Calculated properties

[r²SCAN+D3] Mg(OH)2·2H2O (I-4m2): density = 2.20 g/cm³, energy above competing phases = 50 meV/atom
[r²SCAN+rVV10] KBaI3 (R3c): density = 3.64 g/cm³, energy above competing phases = 73 meV/atom, cohesive energy = 3.36 eV/atom
[DFT (PBE)] alpha-Sn (remark: doubtful): density of states within about 0.2 eV of the Fermi level = 0.078 states/eV per atom
[DFT (PBEsol)] LiTlO2 (I41/amd), on the lattice of LiScO2: density of states within about 0.2 eV of the Fermi level = 0.058 states/eV per atom
[DFT (r2SCAN)] cubic Laves phase YIr2: electron-phonon coupling constant λ = 0.341, electrons' mean free path at 300 K = 3.829 nm
[DFT (r2SCAN)] KNa2Ag3Sb2 (R-3m): density = 4.97 g/cm³, energy above competing phases = -20 meV/atom, cohesive energy = 2.48 eV/atom
[DFT (PBEsol)] 2H-ZnS, uniaxial strain ∥ [0001]: +0.5%: volume = 19.2 Å³ per atom [experimental value: unstrained ZnS (P63mc): volume = 19.81 Å³/atom (diffraction)]
[hybrid DFT (HSE06)] LiBaInAs2 (P3m1): energy of formation = -0.88 eV per atom